Crystal	Space group	System	experimental value	Method	Remark	Result
ZnSe2O5	C2/c, No. 15	(110) surface plane, Se-terminated, with O beneath, from the bulk band edges	-	r2SCAN	-	surface IP 6.42 eV
Mo0.25W0.75Te2/ZrSeS van der Waals heterostructure	-	-	-	HSE06 with r²SCAN's spin-orbit shift	unreliable, as it has next to no gap	computed bandgap of ZrSeS 1.38 eV; computed bandgap of Mo0.25W0.75Te2 1.22 eV
CoPO4	I-4, No. 82	-	-	r²SCAN+U	-	ab-plane hole mass 5.9 m_0; c-axis hole effective mass 2.7 m_0
YZr3Ir2	Fd-3m	-	-	r2SCAN	-	B0 111 GPa
PbAg2GeS3Se	P2_1, No. 4	-	-	HSE06	-	density 5.747 g cm⁻³; mean distance to the closest neighbouring atom 2.386 angstrom; cell length a 7.047 angstrom; b 6.880 angstrom; cell length c 8.009 angstrom; β (conventional cell) 93.30 degrees
HfPdIn	P-62m	-	-	r2SCAN	-	CIELAB lightness 79; color coordinate a* -4; b* 5; C* 6
Ge7Si25	P1, No. 1	-	-	r²SCAN with spin–orbit coupling	The undoped crystal's own electrons and holes change the coefficient by 10 μV/K or more up to 10¹⁸ per cm³ at 600 K and up to 10¹⁹ at 900 K, and the second set's often at heavier doping and lower temperature too. Those values hang on the gap, and on giving electrons and holes the same relaxation time. r2SCAN usually makes a gap too narrow. HSE06 gives these bands a gap of 1.03 eV	undoped conductivity σ divided by scattering time τ at 600 K 0.013 ×10¹⁸ per Ω m s; undoped conductivity σ divided by scattering time τ at 900 K 0.22 ×10¹⁸ per Ω m s
ZrIrSi	Pnma	on the lattice of NbIrSi	-	rev-vdW-DF2	-	density of states within about 0.4 eV of the Fermi energy 0.512 states/eV per atom
YAlO3	Pnma, No. 62	-	electronic permittivity 3.677 (orthorhombic distorted perovskite (Pbnm), single crystal, along a, 300 K, spectroscopic ellipsometry)	r2SCAN	-	optical dielectric constant 3.83
Ca2Zn2As3	C2/m, No. 12	-	-	r²SCAN shifted to the HSE06 gap	-	computed absorption threshold measured from the band-gap energy 0.57 eV; E_onset (direct absorption, α = 10/μm) 1.86 eV; α_dir(589 nm) 13 per μm; ideal solar cell efficiency η (thickness L = 0.5 μm, direct absorption) 18.2 %
Rb3Pr3P4S16	P-1, No. 2	H interstitial, under the most favorable growth conditions for the defect	-	r²SCAN+rVV10 with HSE06 band edges	-	energy of formation for net charge +1 with the electron chemical potential at the VBM -0.22 eV; energy of formation for net charge 0 with the electron chemical potential at the VBM 1.98 eV; energy of formation for net charge -1 with the electron chemical potential at the VBM 3.73 eV
amorphous Zr0.7Si0.3O1.71N0.19 gate dielectric on 4H-SiC	-	-	-	r²SCAN with hybrid band edges	a learned potential made the glass; this method failed a lab check: barrier for electrons	conduction-edge offset (Zr0.7Si0.3O1.71N0.19 relative to 4H-SiC) 0.722 eV
HfCuAl2	P4/mmm, No. 123	neutral antisite Cu on the Hf sublattice, 32-atom cell, chemical potentials of the pure elements	-	SG4	doubtful: it includes the strain energy of another functional's geometry	formation energy 1.99 eV
KCl(110) on Gd2O3(110)	-	-	-	r²SCAN+rVV10	-	W_sep 0.548 J/m²; shortest interatomic distance across the interface 2.48 angstrom; dipole potential step across the interface -0.0448 eV
ordered AgSn0.5Si0.5Te2	Fmm2, No. 42	-	-	r²SCAN+rVV10	-	energy above hull (E_hull) 71 meV per atom; E_coh 3.16 eV per atom; density 5.82 g cm⁻³; formation energy with SOC -0.070 eV per atom
La2Rh3PdSn2	P3m1, No. 156	-	-	r2SCAN	-	real part of the dielectric constant at a wavelength of 633 nm -1.6; dielectric loss factor ε″ at 633 nm wavelength 16
P4/nmm BaHfN2(001) on F-43m ZnS(110)	-	-	-	r²SCAN+rVV10 with HSE06 band edges	-	ΔEv (BaHfN2 relative to ZnS) 3.10 eV; ΔEc (BaHfN2 relative to ZnS) 1.84 eV
Zn2SiO4 phase II	-	-	Zn2SiO4 (willemite, R-3): band gap 5.4 eV	TM	-	computed largest spacing between adjacent energy levels near the Fermi level 2.688 eV; computed HOMO-LUMO gap 2.688 eV
Fe6IrGa	R-3m	-	-	r2SCAN	-	N(EF) including spin-orbit coupling 0.48 per eV per atom
ordered AgInTe0.5S1.5	C2, No. 5	-	-	r²SCAN and r²SCAN+rVV10	signs depend on the cell's orientation	bare electronic contribution to r43 -2.55 pm/V; bare electronic contribution to r32 -2.47 pm/V; bare electronic contribution to r41 -1.69 pm/V; bare electronic contribution to r63 -1.70 pm/V; bare electronic contribution to r52 -1.66 pm/V; bare electronic contribution to r12 -0.23 pm/V
In3ThCl7	Cm, No. 8	-	-	r²SCAN+rVV10	-	energy above hull (E_hull) 50 meV per atom; E_coh 3.82 eV per atom; density 4.00 g cm⁻³; formation energy with SOC -1.685 eV per atom
C16H12CdN10S2	P-1, No. 2	(001) surface plane, H-terminated, with CH, H, a half layer of C, a half layer of C, N, C and C beneath, from the bulk band edges	-	r²SCAN+rVV10	-	surface electron affinity (EA) 1.73 eV
ordered Sc0.125Al0.875N	Cm, No. 8	Al self-interstitial	-	r²SCAN with HSE06 band edges	-	number of singly occupied orbitals in the +3 charge state 0.00; number of singly occupied orbitals in the +1 charge state 0.00; number of singly occupied orbitals in the 0 charge state 1; number of singly occupied orbitals in the -1 charge state 0.00; number of singly occupied orbitals in the -2 charge state 1
Cu2HgSnS4	I-42m	-	-	r2SCAN	-	heat capacity per unit mass at room temperature 0.325 J/(g K)
LaTiAg6	P3m1, No. 156	-	-	r2SCAN	-	net magnetization 0.00 μB per atom
ordered Hf0.8Zr0.2C	I4/m, No. 87	(110) surface plane, 15.5-Å-thick slab	-	r2SCAN	-	mean distance to the closest neighbouring atom 2.233 angstrom; slab thickness d between the centres of the outermost atoms 14.43 angstrom; closest atom–atom distance 2.085 angstrom
Na3AlCr2S6	C2/m, No. 12	-	-	r2SCAN	-	energy above hull (E_hull) 10 meV per atom; E_coh 3.94 eV per atom; density 3.04 g cm⁻³
YPt10Bi	Pmmm	-	-	r2SCAN	-	real part of the dielectric constant at a wavelength of 633 nm -7.1; dielectric loss factor ε″ at 633 nm wavelength 24
BaCa2MgSi2O8	P-3, No. 147	Si vacancy defect	-	r²SCAN with HSE06 band edges	-	E(+3/+2) - E_VBM 0.62 eV; E_CBM - E(+3/+2) 6.31 eV; E(+2/+1) - E_VBM 1.73 eV; E_CBM - E(+2/+1) 5.21 eV; E(+1/0) - E_VBM 1.90 eV; E_CBM - E(+1/0) 5.04 eV
RbMnPdCl6	Cm, No. 8	-	-	r²SCAN+U+rVV10	-	density-of-states mass of conduction electrons 3.1 m_0; effective DOS Nc (T = 300 K) 1.4e+20 per cm³; ΔE to next CB (same spin) 0.74 eV; effective hole mass 0.87 m_0; effective hole mass for density of states calculations 3.6 m_0; Nv at room temperature 1.7e+20 per cm³
Sm4O4Se3	Amm2, No. 38	300 K	-	r2SCAN	-	a-axis lattice thermal conductivity of a single 100 nm grain 4.0 W/m·K; b-axis κph within one 100 nm crystallite 5.3 W/m·K; grain-interior phonon thermal conductivity parallel to c at 100 nm grain size 1.6 W/m·K
MnPdF4	R-3, No. 148	-	-	r²SCAN+U+rVV10	-	maximum local magnetic moment 4.26 Bohr magnetons; saturation magnetization 0.00 T; E(lowest non-FM order) − E(FM) -59 meV per magnetic atom